formula & symmetry & system & measured & functional & result \\
\hline
rutile-type SiO$_2$ & - & - & linear thermal expansion coefficient = 7.8 10⁻⁶/K (stishovite, along a, 300 K), Grüneisen parameter = 1.273 (stishovite, single crystal, 298 K, Hill average from single-crystal constants, Brillouin scattering), heat capacity = 42.2 J/(mol K) (stishovite, 298 K, assessed from experimental data), standard entropy = 24 J/(mol K) (polycrystal, 298.15 K, thermal relaxation calorimetry) & GGA-PBEsol & mean linear thermal expansion coefficient at 300 K 4.181 10⁻⁶/K; mean Grüneisen parameter at 300 K 1.218; heat capacity at constant pressure at 300 K 42.36 J/(mol K); entropy at 298.15 K 24.756 J/(mol K) \\
cubic MgZrF$_6$ & - & temperature: 300 & - & PET-MAD, anharmonic (SCPH), at 300 K, on a structure that the potential relaxed and DFT didn't & volume at 300 K by SCPH in a learned potential 15.87 Å³ per atom; vibrational entropy at 300 K by SCPH in a learned potential 200.0 J/(mol K) \\
PdBi2 & Fm-3m & - & PdBi2 (I4/mmm): Sommerfeld coefficient = 7.38 mJ/(mol K²) (at a low temperature, by relaxation calorimetry, on a single crystal) & PBEsol with the coupling to phonons & Sommerfeld coefficient γ 3.30 mJ/(mol K²) \\
calcite LuBO$_3$ & #167 & - & linear thermal expansion coefficient = -0.33 10⁻⁶/K (in the basal plane, 293 K, high-temperature powder XRD) & PET-OMAD-S (machine-learned potential) & lowest optical phonon at the zone centre (negative if imaginary) 86.94 cm⁻¹; mean linear thermal expansion coefficient at 300 K 10.48 10⁻⁶/K; mean Grüneisen parameter at 300 K 1.346; heat capacity at constant pressure at 300 K 88.35 J/(mol K); entropy at 298.15 K 110.10 J/(mol K) \\
BeZnSeTe & R3m & - & - & PET-OMAD-S (machine-learned potential) & entropy at 298.15 K 124.64 J/(mol K) \\
GaAl2P3 & I-4m2 & - & - & PET-OMAD-S (machine-learned potential) & lowest optical phonon at the zone centre (negative if imaginary) 103.6 cm⁻¹; mean linear thermal expansion coefficient at 300 K 3.474 10⁻⁶/K; mean Grüneisen parameter at 300 K 0.491; heat capacity at constant pressure at 300 K 127.02 J/(mol K); entropy at 298.15 K 140.52 J/(mol K) \\
AlB2-type TiB$_2$ & - & - & linear thermal expansion coefficient = 8.1 10⁻⁶/K (AlB2 type), linear thermal expansion coefficient = 6.63 10⁻⁶/K (polycrystal, in the basal plane, 298 to 1023 K, high-temperature X-ray diffraction), linear thermal expansion coefficient = 8.5 10⁻⁶/K (along c, 300 K, high-temperature X-ray powder diffraction), heat capacity = 10.57 cal/(mol K) (293 K) & PET-OMAD-S (machine-learned potential) & lowest optical phonon at the zone centre (negative if imaginary) 503.5 cm⁻¹; mean linear thermal expansion coefficient at 300 K 5.693 10⁻⁶/K; thermal expansion coefficient across the c axis at 300 K 2.238 10⁻⁶/K; thermal expansion coefficient along the c axis at 300 K 12.60 10⁻⁶/K; mean Grüneisen parameter at 300 K 1.403; heat capacity at constant pressure at 300 K 44.43 J/(mol K) \\
Ti$_2$CoNi & #225 & double counting: fixed, kelvin: 600 & - & PBEsol+DMFT at 600 K with a fixed double counting & magnetic ions' share of the states at the poorer edge of the gap by DMFT, taken as 0 if there is no gap or a wide band sets it 0.0 %; electronic heat capacity coefficient by DMFT 15.2 mJ/(mol K²) \\
Cs$_2$KNaTe$_2$ & #63 & element: Cs & - & PBEsol, harmonic, at constant volume & harmonic heat capacity at 298 K by PBEsol 147.6 J/(mol K) \\
Au & - & - & linear thermal expansion coefficient = 14 10⁻⁶/K (fcc, 298 K), Grüneisen parameter = 2.97, heat capacity = 25.2 J/(mol K) (298 K, commercially pure), standard entropy = 47.4 J/(mol K) (fcc, 298.15 K) & GGA-PBEsol & mean linear thermal expansion coefficient at 300 K 14.63 10⁻⁶/K; mean Grüneisen parameter at 300 K 3.174; heat capacity at constant pressure at 300 K 25.73 J/(mol K); entropy at 298.15 K 48.04 J/(mol K) \\
LaAu$_3$In$_4$ & #123 & element: La & - & a learned potential, harmonic, at constant volume, on a structure that the potential relaxed and DFT didn't & harmonic heat capacity at 298 K by a learned potential 195.2 J/(mol K) \\
Ag$_3$SbS$_4$ & #161 & - & - & a learned potential, harmonic, at constant volume, on a structure that the potential relaxed and DFT didn't & harmonic heat capacity at 298 K by a learned potential 184.8 J/(mol K) \\